Computed values

| Formula | Space group | System | Method | Result | experimental value |
|---|---|---|---|---|---|
| orthorhombic ScNiSi | Pnma | - | r2SCAN | net magnetization 0.00 Bohr magnetons per atom | - |
| trigonal Co<sub>9</sub>Cu<sub>5</sub> | P3m1 | biaxial ε<sub>∥</sub> = -0.8%, (0001) plane | PET-OMat-S (machine-learned potential) | energy relative to the unstrained structure 1.740 meV/atom; mean in-plane stress (negative in compression) -3.178 GPa | - |
| Cu | Fm-3m | +2.25% biaxial strain in the (001) plane, other dimensions held | PBEsol | phonon-induced electrical resistivity parallel to the basal plane at 300 K 1.907 μΩ·cm; ρ<sub>c</sub> (phonon-limited, 300 K) 1.917 μΩ·cm; electron-phonon coupling constant λ 0.132; electronic mean free path ℓ at 300 K 36.24 nm | unstrained Cu (Fm-3m): resistivity = 1.673 μΩ cm (293 K), electron–phonon coupling constant = 0.08 (femtosecond pump-probe reflectivity); unstrained Cu (fcc, Fm-3m): resistivity = 1.724 μΩ cm |
| cubic Li<sub>8</sub>ICl<sub>7</sub> | Fm-3m | - | PBEsol | maximum phonon frequency at Γ (simulation cell) 458.2 cm^-1; formation energy referenced to the Fm-3m phases of LiCl and LiI 32.99 meV/atom | - |
| cubic Na<sub>3</sub>SbSe<sub>4</sub> | I-43m | (001) in-plane biaxial strain of +1.5%, no out-of-plane cell relaxation | r2SCAN | energy relative to the unstrained structure 2.081 meV/atom; mean in-plane stress (negative in compression) 0.752 GPa | - |
| orthorhombic LuSe<sub>2</sub>S | Cmcm | - | r2SCAN | minimum principal-axis plasma energy ħω_p,min 0.34 eV; solar-weighted absorptance of a planar surface 34 %; −Re(ε)/Im(ε) at a wavelength of 633 nm 4.35; 633 nm reflectivity 70 %; luminous transmittance in daylight (10 nm film) 73 % | - |
| tetragonal KPbOF | P4/nmm | (001) surface | HSE06, with the vacuum from r2SCAN+rVV10 | surface IP (HSE06) 5.10 eV; depth of the HSE06 conduction band edge below the vacuum level at the most stable surface 1.19 eV | - |
| wurtzite BP | P6<sub>3</sub>mc | - | WC | calculated min. direct gap 2.726 eV | BP (F-43m): smallest direct gap = 4.25 eV (film, photo- and electroreflectance) |